First-principles data

1. RuZnSr2O6 (C2/m): DFT (r2SCAN) magnetic moment per atom 0.20 μB per atom
2. RhTlCs2F6 (Fm-3m): WC formation energy per atom -2.38 eV per atom
3. InPb2O3F (P4/nmm): DFT (r2SCAN) calculated direct band gap 2.556 eV
4. AgCrY2C (P4/mmm): DFT (r2SCAN) Y 4d partial density of states at the Fermi level per eV per Y atom 0.46, Cr 3d partial density of states at the Fermi level per eV per Cr atom 0.31, Ag 4d partial density of states at the Fermi level per eV per Ag atom 0.049, C 2p partial density of states at the Fermi level per eV per C atom 0.077
5. TcLiNaF6 (P-31c): DFT (r2SCAN) VBM offset between the two spin channels 2.76 eV, opposite-spin CBM relative to the overall CBM 1.39 eV
6. zinc metaarsenite (P4_2/mbc): DFT (r2SCAN) band gap pressure coefficient 12.7 meV/GPa, calculated volume deformation potential of the band gap aV -0.73 eV, calculated change in the smallest direct energy gap per unit volumetric strain -0.29 eV, incompressibility K 57.6 GPa
7. C28H28O2P2 (P-1): r2SCAN+rVV10 volume per atom 9.2 Å^3/atom
8. beryllium telluride (R-3m), at 300 K: r2SCAN+rVV10 median mean free path Λ of thermal energy carriers 68 nm, median heat-carrier speed 2.4 km s⁻¹, τ_median of heat-conducting phonons 28 ps
9. BiZrHfSb (P-6m2): r2SCAN+rVV10 shortest Hf–Sb distance 2.83 Å, shortest Zr–Sb distance 2.86 Å, shortest Hf–Bi distance 3.00 Å, shortest Zr–Bi distance 3.03 Å
10. ZrCrBa2O6 (I4/mmm): r2SCAN+U shifted to the HSE06 gap direct absorption coefficient at 589 nm 0.043 per μm, maximum theoretical PV efficiency for a 0.5-micrometer-thick absorber (direct absorption only) 10.6 %
11. sulphur (Cmcm), at 3 GPa: rev-vdW-DF2 volume per atom 20.8 Å^3/atom; vs experiment: S (Fddd) at ambient pressure: volume = 25.76 Å³/atom (298 K, diffraction)
12. SnTlKSe2 (C2/m): r2SCAN+rVV10 shifted to the HSE06 gap refractive index n for 589 nm light polarised at 7° to the c axis 2.88, refractive index along the b axis at 589 nm 2.88, 589 nm index of refraction with vibration direction approximately normal to (100) 3.07
13. SrGeTeO6(11-22) slab (P312), terminated by O over 2 O: DFT (r2SCAN) Δz of surface O (positive away from the slab center) -0.20 Å
14. SnAlSrH (P3m1): DFT (r2SCAN) energy above the convex hull 0.0 meV per atom, cohesive energy per atom 3.29 eV per atom, theoretical density 4.34 g cm⁻³, ΔHf (incl. SOC) -0.546 eV per atom
15. nickel(II) tellurite (P6_3): r2SCAN+U maximum local moment m_max 1.70 Bohr magnetons, μ_0M_s 0.00 T, lowest energy among non-FM spin configurations, referenced to FM -1.7 meV per magnetic atom; vs experiment: NiTeO3 (Pnma): ordered moment = 1.88 μB (for Ni, along b, 2.5 K, neutron powder diffraction)
16. Cs3AuGe4 (Pmmn): HSE06 + SOC intrinsic Seebeck coefficient along the a axis at 600 K -548 μV/K, intrinsic Seebeck coefficient along the a axis at 900 K -482 μV/K, b-axis Seebeck coefficient αb (undoped, T = 600 K) -1128 μV/K, b-axis Seebeck coefficient αb (undoped, T = 900 K) -770 μV/K, Seebeck coefficient along c at zero doping and T = 600 K 349 μV/K, Seebeck coefficient along c at zero doping and T = 900 K 288 μV/K
17. In2Nd2BaO7 (P4_2/mnm), at 300 K: DFT (r2SCAN) lattice thermal conductivity (kL) 2.9 W/(m·K), κL (isotopically pure) 2.9 W/(m·K), lattice thermal conductivity at a grain size of 100 nm 2.1 W/(m·K), lattice thermal diffusivity (D_lat) 1.2 mm²/s, volumetric heat capacity at constant volume 2.34 MJ/(m³ K), heat-capacity-weighted mean anharmonic linewidth relative to frequency (%) 3.6
18. diamond cubic Si (Fd-3m): PET-OMat-S (machine-learned potential) volume per atom 20.4 Å^3/atom; vs experiment: volume = 20.02 Å³/atom (298 K, diffraction)
19. Sn2BF7(100) slab (Pnma), terminated by 2 F over SnB, F, 2 F, F and F, from the bulk band edges: r2SCAN+rVV10 valence band maximum below the vacuum level 7.34 eV
20. YPd5As (P4/mmm): DFT (r2SCAN) bulk modulus K 145 GPa
21. Rh2NiMgB (P4/mmm): DFT (r2SCAN) avg. Bader charge (Mg) 1.62 e, avg. Bader charge (Ni) -0.09 e, avg. Bader charge (Rh) -0.70 e, avg. Bader charge (B) -0.13 e
22. I4/mmm TiAl3 (001)/P6_3/mcm Ti5Si3 (10-10) stack: r2SCAN+rVV10 work of interfacial separation 3.91 J/m², shortest nearest-neighbor distance across the interface 2.53 Å, contact potential difference (CPD) 0.728 eV
23. Co3Mo2Si4 (Imm2): MACE-MPA-0 (machine-learned potential) (remark: without LO-TO splitting) highest Γ-point phonon frequency 340 cm⁻¹
24. CoCuAl4 (R-3m): DFT (r2SCAN) formation energy per atom -0.22 eV per atom
25. ordered ZnSnSb1.5As0.5 (C2): r2SCAN+rVV10 vibrational free energy F_vib at T = 50 K 24 meV per atom, vibrational free energy F_vib at T = 100 K 18 meV per atom, vibrational free energy F_vib at T = 200 K -7 meV per atom, vibrational free energy F_vib at T = 298 K -43 meV per atom, vibrational free energy F_vib at T = 600 K -198 meV per atom, vibrational free energy F_vib at T = 1000 K -463 meV per atom
26. Sn2AlCu (C2): DFT (r2SCAN) volume per atom 24.4 Å^3/atom
27. InTi4N2S (P-6m2): DFT (r2SCAN) ρ(300 K) 33.3 μΩ·cm
28. ZrTaNb (I4mm): DFT (r2SCAN) ε1 at 633 nm -7.6, imaginary part of the dielectric function at 633 nm 18
29. Ir2Ni3Fe3 (Immm): DFT (r2SCAN) Fe 3d partial density of states at the Fermi level per eV per Fe atom 0.72, Ni 3d partial density of states at the Fermi level per eV per Ni atom 0.67, Ir 5d partial density of states at the Fermi level per eV per Ir atom 1.13
30. GaSbCl6 (P2_1/c): r2SCAN+rVV10 shear modulus of elasticity 5.6 GPa, modulus of elasticity 14.3 GPa, Poisson ratio 0.28, theoretical density 2.98 g cm⁻³, incompressibility K 9.4 GPa, universal elastic anisotropy (AU) 1.3
31. Ba2VO4 (Pnma): hybrid DFT (HSE06) high-frequency relative permittivity 3.75, refractive index n 1.94, refractive index anisotropy (Δn) 0.071, sub-bandgap reflectance 0.102, electronic polarisability 13.7 Å³ per formula unit
32. Si1−xSnx (x = 0.09375)/Si1−xGex (x = 0.4375) heterojunction on a (001) Si0.40625Ge0.59375 substrate: HSE06 + SOC Ec(Si0.5625Ge0.4375) - Ec(Si0.90625Sn0.09375) 0.187 eV, Ev(Si0.90625Sn0.09375) - Ev(Si0.5625Ge0.4375) -0.084 eV, calculated bandgap of Si0.90625Sn0.09375 0.793 eV, calculated bandgap of Si0.5625Ge0.4375 0.896 eV